Computed values

Task: estimate the r2SCAN+U result for CuFe2Na3O6 in #12.
Answer: cell volume per atom 10.4 Å³/atom

Q: What does DFT-r2SCAN give for B2FeLuNi2 in #65?
A: The cell volume per atom is 10.6 Å³/atom.

Task: estimate the DFT-r2SCAN result for TiNb2Os3 in P4/mmm.
Answer: cell volume per atom 15.5 Å³/atom

Q: What does DFT-r2SCAN give for Ti4GeSiN2 in P-6m2?
A: The cell volume per atom is 12.6 Å³/atom.

Q: What does DFT-r2SCAN give for H6MgPd in #225?
A: The cell volume per atom is 10.9 Å³/atom.

Task: estimate the DFT-r2SCAN result for CsInO2 in #122.
Answer: cell volume per atom 21.0 Å³/atom

Q: What does r2SCANh give for Ac3BN4 in #167?
A: The cell volume per atom is 16.9 Å³/atom.

Task: estimate the r2SCAN+rVV10 result for O3PSTl3 in #173.
Answer: cell volume per atom 21.7 Å³/atom

Q: What does DFT-r2SCAN give for BaEuNb2O6 in #123?
A: The cell volume per atom is 13.4 Å³/atom.

Task: estimate the r2SCAN+rVV10 result for AlCuLi4Se4 in #4.
Answer: cell volume per atom 18.5 Å³/atom

Q: What does DFT-r2SCAN give for CaEuP4Ru4 in #123?
A: The cell volume per atom is 16.7 Å³/atom.

Q: What does DFT-PBE give for NaS2U in #166?
A: The cell volume per atom is 22.9 Å³/atom.

Q: What does PET-MAD-S 1.6+D3(BJ) (machine-learned potential) give for InGaN2 in P3m1?
A: The cell volume per atom is 13.3 Å³/atom.

In experiments on BiO2 (P21/m), the volume is 23.80 Å³/atom (298 K, diffraction).
Q: What does DFT-r2SCAN give for cubic BiO2?
A: The cell volume per atom is 13.5 Å³/atom.

Experimentally, unstrained MgMoN2 (P63/mmc) has a volume of 9.68 Å³/atom (298 K, diffraction).
Q: What does PET-MAD-S 1.6 (machine-learned potential) give for MgMoN2 in #194 (-1% isotropic strain within the (0001) plane)?
A: The cell volume per atom is 9.5 Å³/atom.

Q: What does r2SCAN+rVV10 give for Pb5Re2O12 in P-1?
A: The cell volume per atom is 17.9 Å³/atom.

Task: estimate the DFT-r2SCAN result for CdP5Sn3Y in #160.
Answer: cell volume per atom 21.5 Å³/atom

In the lab, ScAuGe (P63mc) shows a volume of 18.34 Å³/atom (diffraction).
Task: estimate the PET-OMAD-S (machine-learned potential) result for ScAuGe in P63mc.
Answer: cell volume per atom 18.2 Å³/atom

Q: What does DFT-r2SCAN give for GaSb2Ti5 in #140?
A: The cell volume per atom is 17.6 Å³/atom.

Q: What does r2SCAN+rVV10 give for ordered Cs1.5Na0.5O in #166?
A: The cell volume per atom is 29.8 Å³/atom.

Q: What does DFT-r2SCAN give for Cl4K2Mg in #4?
A: The cell volume per atom is 30.2 Å³/atom.

Task: estimate the PW91 result for ordered Mg0.5Zn0.5O in #123 (-1.2% isotropic strain within the (001) plane).
Answer: cell volume per atom 9.8 Å³/atom

Measurements on B2Co3Lu (P6/mmm) find a volume of 10.77 Å³/atom (diffraction).
Task: estimate the PET-OMAD-S (machine-learned potential) result for B2Co3Lu in #191.
Answer: cell volume per atom 10.2 Å³/atom

Task: estimate the DFT-r2SCAN result for LiSc2Ge2 in P4/mbm.
Answer: cell volume per atom 18.7 Å³/atom